compound & symmetry & case & method & remark & result & experimental value \\
\hline
CeY$_3$S$_6$ & P2$_1$/m, No. 11 & (010) facet, 5.9 Å slab & HSE06 & doubtful: this k-mesh is coarse for a metal & conduction band minimum below the vacuum level 3.25 eV & - \\
Ca$_4$Bi$_6$O$_{13}$ & Amm2, No. 38 & interstitial I atom & the study of a defect (r2SCAN, against HSE06's band edges) & - & ΔE$_f$ of the defect at midgap under optimal growth conditions for its formation 4.41 eV; midgap interstitial formation energy E$_{form}$ relative to the elemental phase 3.35 eV & - \\
Rb$_2$H$_2$S & I4/mmm, No. 139 & - & PET-OMAD-S (machine-learned potential) & - & bulk modulus B$_0$ 18 GPa & - \\
YCoB$_2$O$_6$ & P2$_1$2$_1$2$_1$, No. 19 & - & r2SCAN+U & - & magnetic moment per atom 0.00 μB per atom & - \\
HoPt$_4$In & F-43m, No. 216 & - & r2SCAN & - & formation enthalpy -0.88 eV per atom & - \\
Hf$_2$GaAl$_6$ & C2/m, No. 12 & - & r2SCAN & - & Im ε$_{inter}$ at ħω = 0.5 eV 50; Im ε$_{inter}$ at ħω = 0.75 eV 47; Im ε$_{inter}$ at ħω = 1 eV 46; Im ε$_{inter}$ at ħω = 1.25 eV 45; Im ε$_{inter}$ at ħω = 1.5 eV 37; Im ε$_{inter}$ at ħω = 2 eV 32 & - \\
CrV(P2O7)2 & P1 & - & r2SCAN+U & - & V$_{zz}$(Cr) 0.67 ×10²¹ V/m²; Cr quadrupolar asymmetry parameter η$_Q$ 0.45; magnitude of the Cr quadrupole coupling constant 2.43 MHz; highest Cr NQR frequency 1.26 MHz; V$_{zz}$(V) -3.19 ×10²¹ V/m²; V quadrupolar asymmetry parameter η$_Q$ 0.51 & - \\
Sc2PdGe & P21/m & - & PBEsol+DMFT at 600 K with a fixed double counting & - & relative DMFT spectral weight of the magnetic ions at the poorer gap edge (taken as 0 for no gap or a gap set by a wide band) 0.00 % & - \\
double perovskite Sr$_2$YTaO$_6$ & - & (001) facet, outermost layer 2 O, subsurface YTa and, on the other side, outermost layer O, subsurface 2 Sr & r2SCAN & - & surface energy averaged over both terminations 1.20 J m⁻²; energy of occupied surface states above the valence band maximum 0.81 eV; average tensile surface stress (τ$_{11}$ + τ$_{22}$)/2 0.9 N/m & - \\
Sc$_2$WO$_6$ & P4$_2$/mnm, No. 136 & hole carriers & r2SCAN with spin–orbit coupling & - & highest power factor normalised by the relaxation time at 300 K 6.1 ×10¹⁰ W/(m K² s); highest power factor normalised by the relaxation time at 600 K 16 ×10¹⁰ W/(m K² s); highest power factor normalised by the relaxation time at 900 K 25 ×10¹⁰ W/(m K² s) & - \\
Li$_3$Pd$_4$As & I4/mmm, No. 139 & - & HSE06 & - & calculated E$_{gap}$ 0.00 eV & - \\
Mg$_3$TiPt$_{12}$ & P4/mmm, No. 123 & - & r2SCAN & - & average net Bader charge per Mg atom 1.66 e; average net Bader charge per Ti atom 1.70 e; average net Bader charge per Pt atom -0.56 e & - \\
C-terminated WC(0001) (tungsten carbide structure) covered by Mg(0001) & - & - & r2SCAN+rVV10 & - & ideal work of separation 4.49 J m⁻²; min(W$_{sep}$, 2γ_metal) 1.33 J m⁻²; contact angle 0 °; interface distance d$_{int}$ 1.32 Å & - \\
BaMg2(AsO4)2 & R-3 & electrons & r2SCAN with spin–orbit coupling & - & Seebeck coefficient α for a doping density of 1e+18/cm³ at 900 K -536 uV/K; Seebeck coefficient α for a doping density of 1e+19/cm³ at 900 K -339 uV/K; Seebeck coefficient α for a doping density of 1e+20/cm³ at 900 K -158 uV/K & - \\
SrSnTe$_3$ & Pnma, No. 62 & - & r2SCAN+rVV10 & - & DOS at E$_F$ 0.28 per eV per atom & - \\
tetradymite-type Sb2Te2Se & R-3m & start: HSE06 & G0W0@HSE06 & - & min. E$_g$^dir (G0W0, HSE06 start) 0.44 eV; difference between the lowest direct and fundamental band gaps (E$_{dir}$ − E$_g$) from G₀W₀ on top of HSE06 0.00 eV & band gap 0.34 eV (296 K, optical transmission) \\
BaHgSe$_2$ & Pmc2$_1$, No. 26 & substitutional Li on the Hg site, 2b site (0.5, 0.14, 0.51) & DD-RSH-CAM & - & (+1/-1) CTL above the VBM 0.67 eV; (+1/-1) CTL below the CBM 1.23 eV & - \\
Cs$_3$HfF$_7$ & Cm, No. 8 & - & r2SCAN & - & formation energy relative to the convex hull 4 meV atom⁻¹; cohesive energy per atom 4.88 eV per atom; crystal density 5.05 g cm⁻³; DFT+SOC formation energy -3.556 eV per atom & - \\
InGaZnO4 & P2/m & Ga on Zn's site next to a vacancy of Zn, an ordered alloy & HSE06 & - & association energy for E$_F$ = E$_v$ + E$_g$/2 (positive = bound) 0.89 eV; association energy for n-type limit, E$_F$ = E$_c$ (positive = bound) 0.89 eV & - \\
Zr$_3$PdZn$_2$ & P4mm, No. 99 & - & r2SCAN & - & V$_{zz}$(Pd) -2.45 ×10²¹ V/m²; Pd quadrupolar asymmetry parameter η$_Q$ 0.00; magnitude of the Pd quadrupole coupling constant 39.0 MHz; highest Pd NQR frequency 11.7 MHz & - \\
K$_3$V$_5$O$_{14}$ & P-1, No. 2 & - & r2SCAN+rVV10 & - & bulk modulus B$_0$ 34 GPa & - \\
Ba2Mg2P3 & C2/m & at 600 K & r2SCAN+rVV10 & - & cubic force at classical thermal amplitudes (% of harmonic) 27; percentage contribution of four-phonon processes to the scattering of heat-carrying phonons 12; off-diagonal contribution to lattice thermal conductivity in percent 13 & - \\
Sc$_2$Al & P6$_3$/mmc, No. 194 & - & r2SCAN & - & volume per atom 21.3 A^3/atom & - \\
Fe$_3$(BO$_3$)$_2$ & Pnnm, No. 58 & - & r2SCAN+U & - & G-modulus 53.9 GPa; Young's modulus E 144 GPa; Poisson's coefficient ν 0.33; crystal density 4.33 g cm⁻³; incompressibility K 143 GPa; Ranganathan–Ostoja-Starzewski anisotropy index 0.29 & - \\
LaNi2Cu4 & I4/mmm & - & r2SCAN & - & real permittivity ε′ at 633 nm -2.2; imaginary part of the dielectric constant at a wavelength of 633 nm 17 & - \\
Ba$_2$Ca$_2$ZnCdS$_6$ & Amm2, No. 38 & - & PBEsol & - & conduction-band effective mass 0.47 m_0 & - \\
hexagonal MnPtGa & - & (0001) facet & r2SCAN & - & vacuum work function 3.76 eV & - \\
Li$_2$Al$_2$SiS$_6$ & Cc, No. 9 & in the unit cell of Li$_2$Ga$_2$SiS$_6$ & SOGGA & - & conduction-band effective mass 0.43 m_0 & - \\
MoOCl$_4$ & I4, No. 79 & substitutional P on the O site, 1 of 4 replaced & LDA & doubtful: it includes the strain energy of another functional's geometry & substitution energy E$_{sub}$ 5.56 eV & - \\
MnPd$_{14}$Ag & P4/mmm, No. 123 & - & r2SCAN with spin–orbit coupling & - & magnetocrystalline anisotropy constant -0.49 MJ/m³; magnetic anisotropy energy (MAE) -0.74 meV per magnetic atom; magnetic polarization J (spin only) 0.43 T & - \\
LiZrP & I4/mmm, No. 139 & - & r2SCAN & - & resistivity–mean free path product along the worst axis 29.9 ×10⁻¹⁶ Ω m² & - \\
SrTiV2O8 & C2/m & - & LDA & - & calculated direct band gap 2.349 eV & - \\